When arsenic trisulfide [#2] is calculated with HSE06+D3, the calculated direct band gap is 2.74 eV, the bandgap calculated with spin–orbit coupling (SOC) is 2.48 eV, the mass density is 3.53 g/cm³ and the decomposition energy (negative if stable) is 14 meV atom⁻¹. In the lab, As2S3 (monoclinic alpha (orpiment), P21/c) shows a band gap of 2.7 eV (optical absorption). In the lab, As2S3 (phase not stated) shows a smallest direct gap of 2.8 eV (single crystal, absorption) and a density of 3.43 g/cm³ (printed as specific gravity).

When LiInZrS4 [Imma] is calculated with DFT-HSE06, the calculated direct band gap is 2.14 eV and the bandgap calculated with spin–orbit coupling (SOC) is 2.07 eV.